Crystal, Symmetry, System, Theory, Remark, Volume [Å³/atom], experiment
In2GeS4, I-4m2, -, PBEsol, -, 21, -
ordered Mo0.5W0.5F5, P-1, -, r2SCAN+rVV10, -, 13, -
La2O2BrI, P4mm, -, SCAN+rVV10, -, 24, -
ZrV2C2, R-3m, -, AM05, -, 12, -
alpha-Zn3P2, P42/nmc, -, r2SCAN, -, 18, volume = 18.59 Å³/atom (diffraction)
C18H20Br2N4O6, P-1, -, r2SCAN+rVV10, -, 10, -
Pd6CuAuIn2, P-1, -0.8% biaxial strain in the (001) plane, r2SCAN, -, 16, -
perovskite CaZrS3, Pnma, -, r2SCAN, -, 22, -
ordered Cd0.25Zn0.75Se, R3m, -1.2% (11-20) biaxial strain, HSE06, -, 24, -
FePd2Cu, P4/mmm, +1.5% axial strain in the [001] direction, HISS, doubtful: it relaxed to a cell whose proportions differ from the given one's by over 8%, 14, -
C8H5BrN4, P21/c, -, r2SCAN+rVV10, -, 11, -
Hf6VSb2, P-62m, -, MACE-MPA-0 (machine-learned potential), -, 21, -
SrSnO2, Pmmn, -, r2SCAN+rVV10, -, 21, -
Ti2CuIn, P4/mmm, -, r2SCAN, -, 17, -
Rb2LiSbCl6, Fm-3m, -, PBEsol, -, 27, -
B2 IrAl, Pm-3m, -, PBE, -, 14, -